orthorhombic CsLuMgSe$_3$ (Cmcm) | r2SCAN+rVV10 | m$_e$* (DOS): 0.69 m0 | effective density of states at the conduction band edge at 300 K: 1.4e+19 cm^-3 | energy offset of the second conduction band from the first: 0.30 eV | hole effective mass: 0.96 m0 | hole DOS effective mass: 1.6 m0 | effective DOS N$_v$ (T = 300 K): 4.9e+19 cm^-3
RbUTaS6 (P312) | r2SCAN+rVV10 | m$_e$* (DOS): 24 m0 | effective density of states at the conduction band edge at 300 K: 2.9e+21 cm^-3 | energy offset of the second conduction band from the first: 0.00 eV | hole effective mass: 1.4 m0 | hole DOS effective mass: 2.4 m0 | effective DOS N$_v$ (T = 300 K): 9.1e+19 cm^-3
Th2H2TeSe2 (R-3m) | r2SCAN+rVV10 | m$_e$* (DOS): 0.67 m0 | effective density of states at the conduction band edge at 300 K: 1.4e+19 cm^-3 | energy offset of the second conduction band from the first: 0.06 eV | hole effective mass: 1.2 m0 | hole DOS effective mass: 4.5 m0 | effective DOS N$_v$ (T = 300 K): 2.4e+20 cm^-3
rhombohedral CrRuF$_6$ (R-3) | r2SCAN+U | m$_e$* (DOS): 18 m0 | effective density of states at the conduction band edge at 300 K: 2e+21 cm^-3 | E(next same-spin CB) − E(lowest CB): 0.85 eV | spin splitting between the conduction band edges: 0.97 eV | hole effective mass: 6.9 m0 | hole DOS effective mass: 12 m0
trigonal CsKHgF$_6$ (P3m1) | r2SCAN | m$_e$* (DOS): 16 m0 | effective density of states at the conduction band edge at 300 K: 1.6e+21 cm^-3 | E(next same-spin CB) − E(lowest CB): 0.04 eV | hole effective mass: 22 m0 | hole DOS effective mass: 18 m0 | effective DOS N$_v$ (T = 300 K): 1.9e+21 cm^-3
rhombohedral Ce$_2$H$_4$S (R-3m) | r2SCAN | m$_e$* (DOS): 6.9 m0 | effective density of states at the conduction band edge at 300 K: 4.5e+20 cm^-3 | E(next same-spin CB) − E(lowest CB): 0.03 eV | spin splitting between the conduction band edges: 0.34 eV | hole effective mass: 9.6 m0 | hole DOS effective mass: 6.2 m0
rhombohedral Tl$_4$Dy$_3$TmS$_8$ (R-3m) | r2SCAN+rVV10 | m$_e$* (DOS): 1.7 m0 | effective density of states at the conduction band edge at 300 K: 5.7e+19 cm^-3 | energy offset of the second conduction band from the first: 0.00 eV | hole effective mass: 0.36 m0 | hole DOS effective mass: 0.41 m0 | effective DOS N$_v$ (T = 300 K): 6.5e+18 cm^-3
β-ZnP2 (P21/c) | r2SCAN | m$_e$* (DOS): 0.51 m0 | effective density of states at the conduction band edge at 300 K: 9e+18 cm^-3 | energy offset of the second conduction band from the first: 0.16 eV | hole effective mass: 0.43 m0 | hole DOS effective mass: 1.2 m0 | effective DOS N$_v$ (T = 300 K): 3.4e+19 cm^-3 [experimental value: hole mass 4.27 m_e (along a, exciton reflectivity and transmission spectra)]
Pb2Rb3S6U (C2/m, no. 12) | r2SCAN+rVV10 | m$_e$* (DOS): 2.1 m0 | effective density of states at the conduction band edge at 300 K: 7.7e+19 cm^-3 | E(next same-spin CB) − E(lowest CB): 0.01 eV | spin splitting between the conduction band edges: 0.32 eV | hole DOS effective mass: 22 m0 | effective DOS N$_v$ (T = 300 K): 2.7e+21 cm^-3
orthorhombic TlMnScS$_3$ (Cmcm) | r2SCAN | m$_e$* (DOS): 5.6 m0 | effective density of states at the conduction band edge at 300 K: 3.3e+20 cm^-3 | E(next same-spin CB) − E(lowest CB): 0.00 eV | hole effective mass: 1.2 m0 | hole DOS effective mass: 1.3 m0 | effective DOS N$_v$ (T = 300 K): 3.8e+19 cm^-3
K2CdBiH (P21/m) | r2SCAN+rVV10 | m$_e$* (DOS): 0.61 m0 | effective density of states at the conduction band edge at 300 K: 1.2e+19 cm^-3 | energy offset of the second conduction band from the first: 0.79 eV | hole effective mass: 0.41 m0 | hole DOS effective mass: 2.8 m0 | effective DOS N$_v$ (T = 300 K): 1.2e+20 cm^-3
tetragonal BaAgPS$_4$ (I-4) | r2SCAN+rVV10 | m$_e$* (DOS): 5.0 m0 | effective density of states at the conduction band edge at 300 K: 2.8e+20 cm^-3 | energy offset of the second conduction band from the first: 0.61 eV | hole effective mass: 2.3 m0 | hole DOS effective mass: 6.1 m0 | effective DOS N$_v$ (T = 300 K): 3.8e+20 cm^-3
triclinic KTeS$_3$ (P-1) | r2SCAN+rVV10 | m$_e$* (DOS): 1.0 m0 | effective density of states at the conduction band edge at 300 K: 2.5e+19 cm^-3 | energy offset of the second conduction band from the first: 0.24 eV | hole effective mass: 2.6 m0 | hole DOS effective mass: 4.4 m0 | effective DOS N$_v$ (T = 300 K): 2.3e+20 cm^-3
triclinic Mg$_3$BiSb (P-1) | r2SCAN+rVV10 | m$_e$* (DOS): 0.83 m0 | effective density of states at the conduction band edge at 300 K: 1.9e+19 cm^-3 | energy offset of the second conduction band from the first: 0.07 eV | hole effective mass: 0.50 m0 | hole DOS effective mass: 1.3 m0 | effective DOS N$_v$ (T = 300 K): 3.8e+19 cm^-3
monoclinic Sr$_4$TeSe$_3$ (P2/c) | r2SCAN+rVV10 | m$_e$* (DOS): 0.91 m0 | effective density of states at the conduction band edge at 300 K: 2.2e+19 cm^-3 | energy offset of the second conduction band from the first: 0.00 eV | hole effective mass: 0.82 m0 | hole DOS effective mass: 0.91 m0 | effective DOS N$_v$ (T = 300 K): 2.2e+19 cm^-3
Rb2NaNbS4 (P-1) | r2SCAN+rVV10 | m$_e$* (DOS): 2.2 m0 | effective density of states at the conduction band edge at 300 K: 7.9e+19 cm^-3 | energy offset of the second conduction band from the first: 0.14 eV | hole effective mass: 1.6 m0 | hole DOS effective mass: 3.0 m0 | effective DOS N$_v$ (T = 300 K): 1.3e+20 cm^-3